Calculated properties

[r2SCAN+U] RbFeMo2O8 [P-3m1] (remark: has imaginary modes; without LO-TO splitting): ω_max(Γ) = 984 1/cm
[DFT-PBEsol] YIrP [P-6m2] (remark: without LO-TO splitting): ω_max(Γ) = 367 1/cm
[r2SCAN+U+rVV10] MnSO4·5H2O [P-1] (remark: without LO-TO splitting): ω_max(Γ) = 3709 1/cm
[DFT-r2SCAN] BaLaF5 [C2/c] (remark: has imaginary modes; without LO-TO splitting): ω_max(Γ) = 419 1/cm
[PET-OMat-S (machine-learned potential)] Y3Ru2Pt [P4/mmm] (remark: without LO-TO splitting): ω_max(Γ) = 206 1/cm
[DFT-r2SCAN] Sr2AuAs [Fm-3m] (remark: without LO-TO splitting): ω_max(Γ) = 126 1/cm
[PET-OMAD-S (machine-learned potential)] PbS [P21/m] (remark: without LO-TO splitting): ω_max(Γ) = 240 1/cm [observed: PbS (Fm-3m): highest zone-centre phonon = 65.04 cm⁻¹ (300 K, zone-centre TO phonon)]
[r2SCAN+U+rVV10] MnBr2 [P-3m1] (remark: without LO-TO splitting): ω_max(Γ) = 215 1/cm
[HSEsol] YPt5Al2 [I4/mmm] (remark: without LO-TO splitting): ω_max(Γ) = 364 1/cm
[DFT-r2SCAN] T′-La2CuO4 [I4/mmm] (remark: without LO-TO splitting): ω_max(Γ) = 493 1/cm [observed: La2CuO4 (Cmce): highest zone-centre phonon = 684 cm⁻¹ (10 K, infrared reflectance with Kramers-Kronig analysis)]
[DFT-r2SCAN] SrAg2S2 [I41/amd], -2% uniaxial strain along [110] (remark: without LO-TO splitting): ω_max(Γ) = 338 1/cm
[MACE-MPA-0 (machine-learned potential)] Na2YSbTe4 [P2/m] (remark: without LO-TO splitting): ω_max(Γ) = 172 1/cm
[PBE0] pyrochlore Y2Hf2O7 [Fd-3m] (remark: without LO-TO splitting): ω_max(Γ) = 807 1/cm
[DFT-r2SCAN] MoFe3Si2 [P4/mmm] (remark: without LO-TO splitting): ω_max(Γ) = 470 1/cm
[DFT-PBEsol] CaMgAsO4F [C2/c] (remark: without LO-TO splitting): ω_max(Γ) = 837 1/cm
[DFT-PBEsol] LuCu4Au [F-43m] (remark: without LO-TO splitting): ω_max(Γ) = 310 1/cm
[DFT-r2SCAN] Ca2GeP2 [Cmc21] (remark: without LO-TO splitting): ω_max(Γ) = 333 1/cm
[DFT-r2SCAN] Cu2TlAlS4 [I-42m] (remark: without LO-TO splitting): ω_max(Γ) = 453 1/cm
[PET-OMat-S (machine-learned potential)] MoNb3C2N2 [P4/mmm] (remark: without LO-TO splitting): ω_max(Γ) = 536 1/cm
[WC] NiAs-type AuSn (remark: without LO-TO splitting): ω_max(Γ) = 162 1/cm
[PET-OMat-S (machine-learned potential)] VPtNi [P-6m2] (remark: without LO-TO splitting): ω_max(Γ) = 266 1/cm
[PET-OMat-S (machine-learned potential)] Cd2Hg2ZnS5 [I-4m2], -1.5% biaxial strain in the (001) plane (remark: without LO-TO splitting): ω_max(Γ) = 284 1/cm
[DFT-r2SCAN] CsRbCd2As2 [P-3m1] (remark: without LO-TO splitting): ω_max(Γ) = 190 1/cm
[DFT-r2SCAN] SrMg2(AsO4)2 [P-1] (remark: without LO-TO splitting): ω_max(Γ) = 902 1/cm
[DFT-r2SCAN] Ba3SiO5 [I4/mcm] (remark: without LO-TO splitting): ω_max(Γ) = 899 1/cm
[HSEsol] LaPdZn2Al [Imm2] (remark: without LO-TO splitting): ω_max(Γ) = 275 1/cm
[DFT-PBEsol] YIn2GaO6 [P-6m2] (remark: without LO-TO splitting): ω_max(Γ) = 679 1/cm
[DFT-PBEsol] MgHg3S2Se2 [Fmm2] (remark: without LO-TO splitting): ω_max(Γ) = 327 1/cm
[DFT-PBEsol] Sn2Ge7Si3 [P3m1], +4.5% shear strain between [1-100] and [11-20] (remark: without LO-TO splitting): ω_max(Γ) = 439 1/cm
[DFT-r2SCAN] InGa3As3Sb [P3m1] (remark: without LO-TO splitting): ω_max(Γ) = 256 1/cm
[DFT-HSE06] L10 TaIr, +1.5% uniaxial strain along [100], other dimensions held (remark: without LO-TO splitting): ω_max(Γ) = 171 1/cm
[MACE-MPA-0 (machine-learned potential)] Mo6AlGe [Pm-3] (remark: without LO-TO splitting): ω_max(Γ) = 334 1/cm